Calculated properties

ScSb [P63/mmc, No. 194], 1 GPa by PBEsol => volume 24.7 Å³/atom; vs experiment: ScSb (Fm-3m) at ambient pressure: volume = 25.14 Å³/atom (diffraction)
Ta8Ni [I4/mmm] by r²SCAN+rVV10 => volume 17.1 Å³/atom
Nb3W2Mo2 [R-3m, No. 166] by r²SCAN => volume 16.6 Å³/atom
PdAuAgIn [I-4m2] by r²SCAN+SOC => volume 17.3 Å³/atom
kagome-staircase Ni3V2O8 by LAK => volume 10.9 Å³/atom; vs experiment: volume = 10.65 Å³/atom (diffraction)
Al3Ga2P2As3 [Cm, No. 8] by r²SCAN => volume 21.8 Å³/atom
C15H12BrNO2S [P-1] by r²SCAN+rVV10 => volume 10.5 Å³/atom
TiS3 [P21/m] by rev-vdW-DF2 => volume 18.4 Å³/atom; vs experiment: volume = 18.12 Å³/atom (293 K, diffraction)
Li2Hg2In [P4/mbm, No. 127] by r²SCAN => volume 20.0 Å³/atom
C2H8B2F6LiNO [Cmcm] by r²SCAN+rVV10 => volume 9.0 Å³/atom; vs experiment: volume = 9.37 Å³/atom (100 K, diffraction)
Ga7AlN2Sb6 [R3m, No. 160] by PBEsol => volume 24.2 Å³/atom
MgZn2SbS4 [I-42m] by HSE06 => volume 23.3 Å³/atom
NaHf2Cl6 [P-31m, No. 162] by r²SCAN => volume 24.2 Å³/atom
Sm8IrPd7Sb16 [I-4m2, No. 119] by r²SCAN => volume 24.2 Å³/atom
InAl3N2As2 [P3m1, No. 156] by PBEsol => volume 17.4 Å³/atom
Al2O3 [Cmc21, No. 36], +1% (001) biaxial strain by rigid-ion Morse (force field) => volume 12.1 Å³/atom; vs experiment: unstrained Al2O3 (R-3c): volume = 8.47 Å³/atom (diffraction)
C40 TaSi2 [P6422, No. 181] by HSE06+D3 => volume 13.8 Å³/atom; vs experiment: volume = 14.47 Å³/atom (diffraction)
La3Rh4Si2 [C2/m] by r²SCAN => volume 21.2 Å³/atom
Ag2Ga2S3Se [C2, No. 5] by PBEsol => volume 21.7 Å³/atom
MgZnScAlS5 [P21/m] by optB86b-vdW => volume 20.4 Å³/atom
HfSn2C3 [P3m1, No. 156] by PBEsol => volume 15.8 Å³/atom
Zn2SnAs3 [Cc] by r²SCAN+rVV10 => volume 23.8 Å³/atom
Cs3TbTm2Te6 [C2/m, No. 12] by r²SCAN+rVV10 => volume 38.2 Å³/atom
CsLiOsO4 [I-4, No. 82] by MACE-MPA-0 (machine-learned potential) => volume 21.4 Å³/atom